Benchmark for orthorhombic InS

### Direct gap
| source | value | notes |
|---|---|---|
| PBEsol | 1.47 eV | calculated |
| HSE06 | 2.42 eV | calculated |
| GW (G0W0 from PBE) | 2.21 eV | calculated |
| r2SCAN+D4 | 2.00 eV | calculated |
| r2SCAN | 2.00 eV | calculated |
| PBE0 | 2.96 eV | calculated |
| HSE06+D3(BJ) | 2.31 eV | calculated |
| HSE06@PBE | 2.25 eV | calculated |
| GW (G0W0 from PBEsol) | 2.18 eV | calculated |
| QSGW with the vertex | 2.63 eV | calculated |
| PBE | 1.57 eV | calculated |
| vdW-DF3-opt2 | 1.42 eV | calculated |
| HSEsol | 2.48 eV | calculated |
| LDA | 1.42 eV | calculated |
| lab | 2.58 eV | smallest direct gap, orthorhombic, single crystal, 10 K, optical absorption |
| lab | 2.44 eV | smallest direct gap, single crystal, 300 K, optical measurements |
| lab | 2.45 eV | smallest direct gap, single crystal, 290 K, electroreflectance |

### Volume
| source | value | notes |
|---|---|---|
| HSE06+D3 | 22.67 Å³/atom | calculated |
| r2SCAN | 24.85 Å³/atom | calculated |
| r2SCAN+U+rVV10 | 23.67 Å³/atom | calculated |
| PET-MAD-S 1.6+D3(BJ) (machine-learned potential) | 23.86 Å³/atom | calculated |
| rev-vdW-DF2 | 23.69 Å³/atom | calculated |
| PET-MAD-S 1.6 (machine-learned potential) | 24.74 Å³/atom | calculated |
| r2SCAN+D3(BJ)-ATM | 24.02 Å³/atom | calculated |
| WC | 22.98 Å³/atom | calculated |
| optB86b-vdW | 23.56 Å³/atom | calculated |
| PBE | 25 Å³/atom | calculated |
| LDA | 22.18 Å³/atom | calculated |
| HSEsol | 23.53 Å³/atom | calculated |
| MACE-MPA-0+D3(BJ) (machine-learned potential) | 23.39 Å³/atom | calculated |
| PBEsol | 23.07 Å³/atom | calculated |
| lab | 23.29 Å³/atom | diffraction |

### Electron mobility at 300 K
| source | value | notes |
|---|---|---|
| PBEsol on HSE06 bands + SOC | 189.1 cm²/(V s) | calculated |
| lab | 50 cm²/(V s) | single crystal, 295 K, Hall mobility, Hall effect |

### Entropy at 300 K
| source | value | notes |
|---|---|---|
| PET-OMAD-S (machine-learned potential) | 71.12 J/(K mol InS) | calculated |
| PBEsol | 71.12 J/(K mol InS) | calculated |
| lab | 67 J/(mol K) | standard entropy, 298.15 K |
| lab | 16.5 cal/(mol K) | standard entropy, 298 K |

### Formation energy
| source | value | notes |
|---|---|---|
| rev-vdW-DF2 | -0.565 eV/atom | calculated |
| PET-OMAD-S (machine-learned potential) | -0.536 eV/atom | calculated |
| r2SCAN | -0.704 eV/atom | calculated |
| MACE-MPA-0+D3(BJ) (machine-learned potential) | -0.616 eV/atom | calculated |
| r2SCAN+D3(BJ)-ATM | -0.764 eV/atom | calculated |
| r2SCAN+U+rVV10 | -0.706 eV/atom | calculated |
| PET-MAD-S 1.6 (machine-learned potential) | -0.719 eV/atom | calculated |
| r2SCAN+rVV10 | -0.706 eV/atom | calculated |
| HSE06+D3 | -0.66 eV/atom | calculated |
| LDA | -0.65 eV/atom | calculated |
| vdW-DF-cx | -0.557 eV/atom | calculated |
| PBEsol | -0.534 eV/atom | calculated |
| PET-MAD-S 1.6+D3(BJ) (machine-learned potential) | -0.768 eV/atom | calculated |
| vdW-DF3-opt2 | -0.568 eV/atom | calculated |
| lab | -33.6 kcal/mol, or -0.729 eV/atom | formation enthalpy, 298 K, combustion calorimetry |
| lab | -138.1 kJ/mol, or -0.7157 eV/atom | formation enthalpy, 298.15 K |

### Band gap
| source | value | notes |
|---|---|---|
| SCAN | 1.17 eV | calculated |
| PBEsol | 0.82 eV | calculated |
| LDA | 0.74 eV | calculated |
| PBEsol+D3(BJ) | 0.82 eV | calculated |
| r2SCAN | 1.79 eV | calculated |
| WC | 0.78 eV | calculated |
| GW (G0W0 from PBEsol) | 1.52 eV | calculated |
| GW (G0W0 from PBE) | 1.55 eV | calculated |
| HSE06+D3(BJ) | 1.62 eV | calculated |
| PBE0 | 2.19 eV | calculated |
| HSE06 | 1.68 eV | calculated |
| PBE | 0.91 eV | calculated |
| mBJ | 1.61 eV | calculated |
| PW91 | 0.88 eV | calculated |
| lab | 2.07 eV | β, orthorhombic, indirect |
| lab | 1.9 eV | orthorhombic |